Calculated properties

monoclinic GeV2I6 in C2/m, #12
functional: r²SCAN+U+rVV10
magnitude of C_Q(V): 0.386 MHz
highest zero-field quadrupole resonance frequency of the V nuclei: 0.083 MHz

non-crystalline Ge39Se40Te21
functional: r²SCAN+rVV10
remark: a learned potential made the glass
dielectric constant (electronic part): 10.0
static dielectric constant: 17.2

orthorhombic potassium palladium protactinium telluride (KPdPaTe3) in Cmcm, #63
functional: r²SCAN+rVV10
occupation n_3p per K atom: 6.0
centre of gravity of the occupied K 3p states with respect to the top of the valence band: -14.51 eV
occupation n_4d per Pd atom: 9.4
centre of gravity of the occupied Pd 4d states with respect to the top of the valence band: -2.54 eV
occupation n_6d per Pa atom: 3.0
occupation n_5f per Pa atom: 1.7

tetragonal calcium lanthanum bismuth nitride (Ca2La4Bi3N2) in I4/mmm, #139
functional: r²SCAN+rVV10
occupation n_6p per Bi atom: 4.1
centre of gravity of the occupied Bi 6p states with respect to the Fermi energy: -2.12 eV
occupation n_2p per N atom: 4.1
centre of gravity of the occupied N 2p states with respect to the Fermi energy: -2.69 eV

simple cubic barium bismuthate, under 4 GPa
functional: LAK
cell volume per atom: 16.6 Å³ per atom
observed: BaBiO3 (C2/m) at ambient pressure: volume = 16.35 Å³/atom (diffraction)

BaAgTiNbO6 in F-43m
functional: HSE
remark: without LO-TO splitting
maximum zone-center phonon frequency (no LO-TO splitting): 856 1/cm

orthorhombic holmium rhodium germanide (HoRhGe2) in Immm, #71
functional: r²SCAN
elastic modulus c11: 202 GPa
elastic modulus c12: 58.1 GPa
elastic modulus c13: 104 GPa
elastic modulus c22: 253 GPa
elastic modulus c23: 83.1 GPa
elastic modulus c33: 183 GPa

Fe2Pd6Zn in Fmmm
functional: r²SCAN
average Bader volume per Fe atom: 10.3 Å^3
average Bader volume per Pd atom: 16.2 Å^3
average Bader volume per Zn atom: 10.8 Å^3

tetragonal intermetallic ScTaAu8 in P4/m, #83
functional: HSE
ΔE_f: -0.30 eV per atom

tetragonal intermetallic Cu4Au4Sn in I4/m, #87
functional: r²SCAN
modulus of rigidity (G): 16.2 GPa
Young's modulus: 46.5 GPa
Poisson's ratio: 0.44
volumetric mass density: 13.6 g/cc
bulk modulus −V(∂P/∂V): 120 GPa
universal elastic anisotropy index: 1.5

tetragonal lutetium vanadium oxide (Lu2V2O7) in I-4m2, #119
functional: GGA-PBEsol
volumetric mass density: 7.69 g/cc
energy above the convex hull of competing phases: 43 meV per atom
DOS at the Fermi level: 0.23 per eV per atom

monoclinic monocalcium aluminate in P21/m, #11, N_O defect, Wyckoff position 2e at (0.14, 0.25, 0.07)
functional: r²SCAN with HSE06 band edges
remark: further charges may be stable
zero-phonon energy for electron capture at a centre of charge 0: 4.48 eV